Calculated properties

crystal, space group, case, functional, remark, result, experimental value
SrPbCu4O4, P21/c, -, r²SCAN+U, -, magnetic moment 0.00 μ_B/atom, -
Ag3NbSe2S2, Cmm2, F on Se's site, r²SCAN+rVV10 with HSE06 band edges, -, (+/0) CTL above the VBM 1.22 eV; donor ionization energy (+/0) 1.07 eV; acceptor ionization energy (0/-) 1.65 eV; (0/-) CTL below the CBM 0.63 eV, -
GdCuSn, P63mc, -, r2SCAN meta-GGA, -, second-order elastic constant C11 160 GPa; second-order elastic constant C12 57.4 GPa; second-order elastic constant C13 49.4 GPa; second-order elastic constant C33 114 GPa; second-order elastic constant C44 66.9 GPa, -
FeIrPt2, Cmmm, -, r2SCAN meta-GGA, -, magnetic moment 1.08 μ_B/atom, -
α-Sr2VO4, -, -, r2SCAN meta-GGA, -, lattice constant a 3.794 Å; c 12.70 Å; crystal density 5.270 g/cc; average nearest-neighbor distance ⟨d_NN⟩ 2.096 Å; minimum first-shell distance around Sr 2.490 Å; distance from Sr to its farthest first-shell neighbor 2.686 Å, "a = 3.839, c = 12.548 Å (powder, 305 K, synchrotron XRD)"
RbCu4Se3, P4/mmm, -, r2SCAN meta-GGA, -, principal EFG component V_zz at the Rb site -2.27 ×10²¹ V/m²; quadrupole asymmetry parameter for rubidium 0.00; Rb NQCC (absolute value) 7.33 MHz; highest NQR transition frequency for Rb 3.66 MHz; principal EFG component V_zz at the Cu site -3.41 ×10²¹ V/m²; quadrupole asymmetry parameter for copper 0.16, -
L10 NiPt, P4/mmm, dilute S solute, r2SCAN meta-GGA, it replaces Pt; with a chemical potential of -0.22 eV for the replaced atom, enthalpy of solution from the pure element 1.08 eV, -
K5U2O4F9, C2/c, -, r²SCAN shifted to the HSE06 gap + spin-orbit coupling, -, n(589 nm) at 22° from the a axis 1.52; 589 nm refractive index for polarization 33° off the c-axis 1.55; refractive index for 589 nm light polarised parallel to the b-axis 1.63, "K5U2O4F9 (phase not stated): refractive index = 1.536 (at 589 nm, greatest principal value)"